Simulation summary

Formula & Space group & Method & Result & measured \\
\hline
RhH$_{2}$Cl$_{6}$ & C2/c, no. 15 & r2SCAN+rVV10 & calculated E$_{g}$ (direct) 0.22 eV & - \\
RbLaTa$_{2}$O$_{7}$ & P4/mmm, no. 123 & HSE & calculated E$_{g}$ (direct) 4.07 eV; calculated energy gap including spin-orbit interaction 3.87 eV; calculated smallest same-k valence-to-conduction gap with SOC 4.01 eV & optical gap 3.88 eV (roughly, at an unstated temperature, from a Tauc plot, on a powder) \\
Bi3SbS6 & Cmc21 & HSE & calculated E$_{g}$ (direct) 1.91 eV; calculated energy gap including spin-orbit interaction 1.13 eV; calculated smallest same-k valence-to-conduction gap with SOC 1.27 eV & - \\
Sr$_{4}$Ru$_{2}$O$_{9}$ & P321, no. 150 & HSE & calculated E$_{g}$ (direct) 2.76 eV & - \\
Rb3Ba2NpTe6 & C2/m & r2SCAN+rVV10 & calculated E$_{g}$ (direct) 0.39 eV; calculated energy gap including spin-orbit interaction 0.37 eV & - \\
KTl$_{2}$YBr$_{6}$ & R3, no. 146 & HSE & calculated E$_{g}$ (direct) 4.92 eV; calculated energy gap including spin-orbit interaction 4.48 eV; calculated smallest same-k valence-to-conduction gap with SOC 4.56 eV & - \\
SnGe$_{2}$Si & I$\bar{4}$2d, no. 122 & r²SCAN & calculated E$_{g}$ (direct) 0.78 eV & - \\
InPaO$_{4}$ & C2/c, no. 15 & HSE & calculated E$_{g}$ (direct) 4.62 eV & - \\
Ba$_{3}$NF$_{3}$ & P2$_{1}$/m, no. 11 & HSE & calculated E$_{g}$ (direct) 2.62 eV & - \\
SrMo3(BO3)4 & P1 & HSE & calculated E$_{g}$ (direct) 1.12 eV & - \\
ZnBe2Te3 & Cc & r²SCAN & calculated E$_{g}$ (direct) 2.78 eV; calculated energy gap including spin-orbit interaction 2.12 eV & - \\
La$_{3}$BO$_{3}$N$_{2}$ & Pnma, no. 62 & HSE & calculated E$_{g}$ (direct) 2.15 eV; calculated energy gap including spin-orbit interaction 2.15 eV & - \\
Cs$_{3}$LiMg$_{2}$Br$_{8}$ & P$\bar{3}$m1, no. 164 & HSE & calculated E$_{g}$ (direct) 5.52 eV; calculated energy gap including spin-orbit interaction 5.43 eV & - \\
Ba$_{2}$CdS$_{2}$I$_{2}$ & I4/mmm, no. 139 & HSE & calculated E$_{g}$ (direct) 2.76 eV; calculated energy gap including spin-orbit interaction 0.96 eV; calculated smallest same-k valence-to-conduction gap with SOC 2.69 eV & - \\
Mn$_{2}$HfGe$_{4}$O$_{12}$ & P4/nbm, no. 125 & HSE & calculated E$_{g}$ (direct) 3.34 eV; calculated energy gap including spin-orbit interaction 3.34 eV & - \\
Cs2TiSi2Te6 & C2/m & HSE & calculated E$_{g}$ (direct) 0.70 eV; calculated energy gap including spin-orbit interaction 0.72 eV & - \\